DFT results

[PBEsol] orthorhombic Ca₂CoCuN₂ (calcium cobalt copper nitride) (Pmmm), Ir_{Co} center, site fraction 1/4: electronic density of states near the Fermi level (within about 0.4 eV) = 0.431 states/eV per atom, net spin magnetic moment per cell = 0.023 Bohr magnetons, maximum spin magnetic moment on a single atom = 0.961 Bohr magnetons
[HSE06] rhombohedral NaBiZr₂O₆ (sodium bismuth zirconium oxide) (R3): calculated lowest direct band-gap energy E_dir = 4.593 eV
[r²SCAN] tetragonal MnAuZn intermetallic (I4mm): nearest-neighbour Au–Zn distance = 2.74 Å, nearest-neighbour Mn–Zn distance = 2.75 Å
[HSE06] monoclinic Cu₁₀InSn intermetallic (C2/m) (remark: doubtful): enthalpy of mixing ΔH_mix from the Cmmm end members Cu₅Sn and Cu₅In = -1.490 meV per atom
[HSE06] chalcopyrite CdSnP₂ (I4̄2d): calculated lowest direct band-gap energy E_dir = 1.209 eV [measured: band gap 1.17 eV]
[r²SCAN] rhombohedral PtBi₂S (platinum bismuth sulfide) (R3̄m): Pt 5d electron count per atom (filled states) = 9.1, band center ε_5d − EF of occupied Pt states = -3.35 eV, Bi 6s electron count per atom (filled states) = 1.9, band center ε_6s − EF of occupied Bi states = -10.89 eV, Bi 6p electron count per atom (filled states) = 2.7, band center ε_6p − EF of occupied Bi states = -3.71 eV
[r²SCAN] orthorhombic Ba₄MnGa₂S₆F₄ (Cmce): rms vibrational amplitude of Ba in the a direction at 298 K = 0.098 Å, rms displacement of Ba along the b axis at 298 K = 0.094 Å, r.m.s. amplitude of thermal vibration of Ba along the c-axis at T = 298 K = 0.101 Å, rms vibrational amplitude of Mn in the a direction at 298 K = 0.124 Å, rms displacement of Mn along the b axis at 298 K = 0.115 Å, r.m.s. amplitude of thermal vibration of Mn along the c-axis at T = 298 K = 0.107 Å
[PET-OMAD-S (machine-learned potential)] monoclinic BaSiSe₃ (C2/m): compression modulus = 28 GPa
[GW (G0W0@r²SCAN)] normal spinel MgIn₂O₄: calculated direct gap Eg^dir = 4.13 eV, quasiparticle renormalization factor Z at the VBM = 0.77, renormalisation factor Z at the conduction-band minimum = 0.84, calculated Eg (with SOC) = 4.13 eV, calculated direct gap Eg,dir with spin-orbit coupling included = 4.13 eV
[r²SCAN] SrAuIn (Pnma): Au 5d electron count per atom (filled states) = 9.7, band center ε_5d − EF of occupied Au states = -4.78 eV, In 5s electron count per atom (filled states) = 1.5, band center ε_5s − EF of occupied In states = -5.45 eV, In 5p electron count per atom (filled states) = 2.7, band center ε_5p − EF of occupied In states = -2.30 eV
[r²SCAN+rVV10] CsRbIn2I8 (R-3): calculated direct gap Eg^dir = 2.90 eV, calculated Eg (with SOC) = 2.62 eV
[r²SCAN+rVV10] Fm3̄m CaS (100) grown on P4/nmm AgLaOS (001), coincidence cell 2: shortest distance across the interface = 2.46 Å, interface dipole = -0.384 eV
[PBEsol] monoclinic TaP₂ (tantalum phosphide) (C2/m): minimum optical phonon frequency ω_min at the Γ point (imaginary modes negative) = 139.4 cm-1
[r²SCAN+rVV10] orthorhombic MnScInTe₃ (manganese scandium indium telluride) (Cmcm): volume = 29 A^3/atom
[HSEsol] L12 PtNi3 (Pm-3m), spins alternating (111) planes: calculated VBM–CBM gap = 0.0 eV
[PBEsol] tetragonal LaY₂In₉ intermetallic (P4/mmm), Sn_{In} center (site 3 of 4), site fraction 1/18: substitutional energy = -0.1 eV
[rVV10] monoclinic HfPt₄S₄Se₆ (Cm), two-dimensional structure, layer count 2: cleaving energy = 0.4 J m-2
[r²SCAN+rVV10] monoclinic In₂PaBr₄Cl₂ (C2/m): nearest-neighbour Pa–Cl distance = 2.60 Å, nearest-neighbour Pa–Br distance = 2.81 Å, nearest-neighbour In–Cl distance = 3.17 Å
[HSEsol] monoclinic LiPoO₂Br (P2₁/m): calculated VBM–CBM gap = 4.2 eV
[r²SCAN] trigonal ZrGe₂O₆ (P3̄1m): volume = 10 A^3/atom
[r²SCAN+rVV10] a-Hf–Zr–Al–O (22.6 at.% Hf, 8.4 at.% Zr, 2.7 at.% Al and 66.2 at.% O) (remark: a learned potential made the glass; this method failed its lab check; its conductivities tend to be low): Allen–Feldman thermal conductivity κAF at T = 600 K = 1.05 W m-1 K-1
[r²SCAN+rVV10 shifted to the HSE06 gap] monoclinic LiBa₂LaTe₄ (lithium barium lanthanum telluride) (P2/m): real part of the refractive index at 589 nm with the electric field 44° off the a axis = 2.84, refractive index along the b axis at 589 nm = 2.86, refractive index at 589 nm at 25° to the c axis = 2.95
[r²SCAN+rVV10] a-La–Al–O (24.4 at.% La, 15.6 at.% Al and 60 at.% O) (remark: a learned potential made the glass; this method failed its lab check; its conductivities tend to be low): κ at room temperature in the Allen-Feldman model = 0.750 W m-1 K-1, thermal diffusivity coefficient at room temperature = 0.350 mm²/s
[r²SCAN's bands fitted to HSE06's (with spin-orbit coupling)] rhombohedral Cd₂TeS (R3m): SOC-included HSE06 gap of the input bands = 0.63 eV
[r²SCAN] Co₁₋ₓRhₓ (x = 0.254) (Fm3̄m), randomly substituted solid solution: formation energy from the elements = 0.0 eV per atom
[r²SCAN] Rb3AuGe4 (Pmmn): Ge–Ge nearest-neighbor distance = 2.54 Å, nearest-neighbour Au–Ge distance = 2.61 Å, nearest-neighbour Rb–Au distance = 3.43 Å
[HSE06] rhombohedral PbSnTe₂ (lead tin telluride) (R3m), N_{Te} center, Wyckoff position 3a (0, 0, 0.77): (0/-1) defect level above the top of the valence band = 0.00 eV, (0/-1) defect level below the bottom of the conduction band = 0.53 eV
[r²SCAN+rVV10] rhombohedral SmH₂Br (R3̄m): Sm 5d electron count per atom (filled states) = 1.9, centroid of the occupied Sm 5d PDOS (E_VBM = 0) = -3.53 eV, H 1s electron count per atom (filled states) = 1.2, centroid of the occupied H 1s PDOS (E_VBM = 0) = -3.56 eV, Br 4p electron count per atom (filled states) = 5.3, centroid of the occupied Br 4p PDOS (E_VBM = 0) = -3.31 eV
[rMS-RPBEl] orthorhombic SnWO₅ (tin tungsten oxide) (Amm2): volume = 14 A^3/atom
[r²SCAN] monoclinic Sc₆SbP₃S₂ (C2/m): Sc 3d electron count per atom (filled states) = 1.8, band center ε_3d − EF of occupied Sc states = -3.25 eV, Sb 5s electron count per atom (filled states) = 1.5, band center ε_5s − EF of occupied Sb states = -9.85 eV, Sb 5p electron count per atom (filled states) = 3.9, band center ε_5p − EF of occupied Sb states = -2.84 eV
[r²SCAN] monoclinic FeCoB₂ (iron cobalt boride) (P2₁/m): calculated VBM–CBM gap = 0.0 eV
[PBEsol] orthorhombic Mg₂Cr₂Fe₄B₇C (Fmmm), near configuration: electronic density of states near the Fermi level (within about 0.4 eV) = 0.520 states/eV per atom, spin polarization around the Fermi energy = -6.86 %, net spin magnetic moment per cell = 8.326 Bohr magnetons, maximum spin magnetic moment on a single atom = 1.056 Bohr magnetons, pair binding energy (negative = bound) = 0.470 eV